DFT results

| formula | symmetry | system | measured | theory | remark | result |
|---|---|---|---|---|---|---|
| Ga3Al2PAs4 | R3m | - | - | PBE+D3(BJ) | doubtful: it includes the strain energy of another functional's geometry | energy of formation -0.38 eV per atom |
| Re2Os2P | P63/mmc | - | - | GGA-PBE | - | density 18.43 g/cm³; energy above competing phases 199 meV/atom; cohesive energy 7.22 eV/atom; states at Fermi level 0.62 per eV per atom |
| Heusler TaRu2Al | Fm-3m | - | - | GGA-PBEsol | - | theoretical band gap 0.00 eV |
| Sb4TeSe2 | R-3m | - | - | HSE06 hybrid DFT | - | theoretical band gap 0.00 eV |
| RaBe2N2 | I4/mcm | - | - | HSE06 hybrid DFT | - | theoretical least direct gap 1.83 eV; density 6.41 g/cm³; energy above competing phases -78 meV/atom |
| LiMoSe2 | F-43m | - | - | HSE06 hybrid DFT | - | theoretical band gap 1.55 eV |
| HfZrCO | P4/mmm | - | - | SevenNet-0 (machine-learned potential) | - | lowest optical phonon at the zone centre (negative if imaginary) 114.5 cm⁻¹ |
| ScAlN2 | P-4m2 | +1.5% biaxial strain in (100), no Poisson relaxation | - | HSEsol | - | theoretical band gap 3.37 eV |
| NaBe2(BO3)F2 | P21 | - | - | r2SCAN meta-GGA | - | static permittivity 6.7 |
| WMoCSi | Pmm2 | - | - | PET-OMat-S (machine-learned potential) | without LO-TO splitting | top optical phonon 537 cm⁻¹ |
| Al2Cu | Immm | - | Al2Cu (Al2Cu type, I4/mcm): band gap = 0 eV (a metal, no gap) | rSCAN | - | theoretical band gap 0.00 eV |
| Zr2TaHfN4 | P-6m2 | - | - | r2SCAN meta-GGA | - | lowest optical phonon at the zone centre (negative if imaginary) 85.86 cm⁻¹ |
| CaMg2CdS4 | Pmn21 | - | - | HSE06 hybrid DFT | - | energy of formation -1.49 eV per atom |
| hcp technetium | P63/mmc | - | volume = 14.30 Å³/atom (diffraction) | GGA-PBEsol | - | volume 14.0 Å³ per atom |
| Ni9O10 | P-1 | - | - | r²SCAN+U | - | energy of formation -1.13 eV per atom |
| titanium disulfide | P-3m1 | two-dimensional (2D) nanosheet, 3 monolayers | - | PBE+D3(BJ) | - | cleavage energy 0.57 J/m² |